First-principles data

- Ga₂PdFe (P4/mmm): r2SCAN DOS(E_F) 0.31 per eV per atom
- MgCa₃O₄ (Cmmm): r2SCAN formation energy relative to the convex hull 85 meV/atom, atomization energy per atom 5.49 eV atom⁻¹, density 3.41 g/cc
- neodymium heptatantalate (P6̄c2): r2SCAN (remark: without LO-TO splitting) ω_max(Γ) 991 cm^-1
- AgCaSb (Pnma), carbon dopant on an antimony site, in the growth that favours it most: r²SCAN with HSE06 band edges E_form (E_F at midgap) 3.03 eV
- BeZnTe₂ (I4̄2d): HSE06 with spin-orbit coupling where it matters, at 300 K m*_DOS,h (HSE06) 0.66 mₑ
- hafnium disulphide (R3̄m), freestanding sheet, 1 layer: r²SCAN+rVV10 theoretical E_g 1.65 eV; vs experiment: bulk HfS2 (1T octahedral layered, P-3m1): band gap 1.96 eV
- CoIrSi (P4/nmm): PBEsol+DMFT theoretical E_g 0.00 eV
- SrAu2SiS4 (I222): AM05 (remark: doubtful: it includes the strain energy of another functional's geometry) formation energy per atom -0.76 eV atom⁻¹
- NaAgNpSe3 (Cmcm): r²SCAN+rVV10 net spin moment 0.00 μ_B/atom
- amorphous Hf/Sr-doped Al₂O₃ (12 cation % Hf and 10 cation % Sr): r²SCAN+rVV10 (remark: a learned potential made the glass) c_v (harmonic, 500 K) 0.702 J/(g K), c_v (harmonic, 600 K) 0.736 J/(g K)
- SnFeAg₂Se₄ (Pmn2₁): r²SCAN+rVV10 largest local moment 3.31 μB, net magnetization 0.00 T, energy by which FM order is favored over the best competing order -12 meV per magnetic atom
- Sr₃GeO₅ (P4/ncc), hydrogen at an interstitial site: HSE06 transition level ε(+/-) measured from the VBM 3.62 eV, transition level ε(+/-) measured down from the CBM 1.01 eV
- MnCoO₃ (R3): r2SCAN (remark: doubtful; without LO-TO splitting) ω_max(Γ) 631 cm^-1
- Zn3BeTe4 (P-43m), Li on Be's site, in the growth that favours it most: r²SCAN+rVV10 with HSE06 band edges E_form (E_F at midgap) -0.47 eV
- TiCu₂Na₂Se₄ (C2/m): r2SCAN Cu 3d electron count per atom (filled states) 9.7, E_F-referenced center of mass of the occupied Cu 3d partial DOS -2.60 eV, Ti 3d electron count per atom (filled states) 2.7, E_F-referenced center of mass of the occupied Ti 3d partial DOS -2.97 eV, Se 4p electron count per atom (filled states) 4.9, E_F-referenced center of mass of the occupied Se 4p partial DOS -3.51 eV
- PtCa₃Ba (P1̄): r²SCAN+rVV10 ħω_p 2.04 eV, RMS Fermi velocity 3.04 ×10⁵ m/s, interconnect figure of merit ρλ 38.5 ×10⁻¹⁶ Ω m², lowest Drude plasma frequency 1.86 eV, maximum plasma frequency 2.25 eV, ρ × λ (best axis) 31.4 ×10⁻¹⁶ Ω m²
- BaInSn (P63/mmc): r2SCAN V/N 35.0 Å^3/atom
- vanadium sesquisulfide (P1̄), (010) surface plane, terminated by half a layer of VS₂ over half a layer of VS₂ and V₂S₂: r2SCAN on-site magnetic moment μ of the outermost V atoms 0.04 μB
- Zn₂Be₂MgTe₅ (R3m): PET-OMAD-S (machine-learned potential) wavenumber of the lowest-lying optical phonon at the Brillouin zone centre (negative if imaginary) 27.67 cm^-1, mean κ_lat (T = 300 K) 9.943 W m⁻¹ K⁻¹, κ_L (⊥ c, 300 K) 12.15 W m⁻¹ K⁻¹, c-axis phonon thermal conductivity κ_ph at room temperature 5.527 W m⁻¹ K⁻¹, directionally averaged lattice thermal conductivity at room temperature without isotope scattering 10.56 W m⁻¹ K⁻¹
- FeNaGe₂O₆ pyroxene, (001) surface plane, 5.3 Å film: r²SCAN+rVV10 (remark: not the ground state) surface EA 5.71 eV
- PdB₂O₄ (I4̄2d), hole-type charge carriers: HSE06 with spin–orbit coupling Seebeck coefficient α for a doping density of 1e+18/cm³ at 900 K 779 μV K⁻¹, Seebeck coefficient α for a doping density of 1e+19/cm³ at 900 K 580 μV K⁻¹, Seebeck coefficient α for a doping density of 1e+20/cm³ at 900 K 382 μV K⁻¹, Seebeck coefficient α for a doping density of 1e+21/cm³ at 900 K 184 μV K⁻¹
- Pd₈Sb₂P (C2/m): r2SCAN CIE L* 76, CIELAB a* 1, b* 6, chroma C* 6
- Be₃SiB₂ (P3₁): r2SCAN shear modulus 190 GPa, Young's modulus E 410 GPa
- chalcopyrite ZnSiAs2 (I-42d): HSE06 theoretical lowest direct band-gap energy E_dir 1.789 eV; vs experiment: smallest direct gap 2.12 eV (300 K, reflectance spectra)
- a-Zr₂₀.₁Al₁₁.₆Hf₃.₅O₆₄.₇: r²SCAN+rVV10 (remark: a learned potential made the glass) dielectric constant (electronic part) 4.17, static dielectric constant (electronic + ionic) 18.6
- Ni₄VP₁₆ (C2/c): r2SCAN shear modulus 94.3 GPa, Young's modulus E 228 GPa, transverse contraction ratio 0.21, density 4.33 g/cc, bulk modulus (K) 130 GPa, A^U 0.06
- ordered ScPt₂Ge₀.₅Si₀.₅ (Amm2): r2SCAN interband part of Im ε(ω) at a photon energy of 0.5 eV 13, interband part of Im ε(ω) at a photon energy of 0.75 eV 11, interband part of Im ε(ω) at a photon energy of 1 eV 12, interband part of Im ε(ω) at a photon energy of 1.25 eV 15, interband part of Im ε(ω) at a photon energy of 1.5 eV 15, interband part of Im ε(ω) at a photon energy of 2 eV 21
- Au₃PdBa₂Sb₄ (P4̄m2): r²SCAN+rVV10 interband part of Im ε(ω) at a photon energy of 3 eV 11, interband part of Im ε(ω) at a photon energy of 5 eV 7.5
- CuMgKS₂ (P2/c), +4.5% shear strain between [001] and [010]: DD-RSH-CAM theoretical lowest direct band-gap energy E_dir 4.887 eV
- titanium(IV) carbonate (P2₁/c), (010) surface plane, terminated by O over Ti, from the bulk band edges: r2SCAN surface ionization energy 9.64 eV
- zirconium orthosilicate (I4₁/amd), lanthanum dopant on a zirconium site complexed with a phosphorus dopant on a silicon site: HSE06 spin magnetic moment in the +1 charge state 1 μB, spin magnetic moment in the 0 charge state 0 μB, spin magnetic moment in the -2 charge state 0 μB
- Zn2InGaCl6 (C2/c): r²SCAN+rVV10 nearest-neighbour Zn–Cl distance 2.22 Å, nearest-neighbour Ga–Cl distance 2.98 Å, nearest-neighbour In–Cl distance 3.20 Å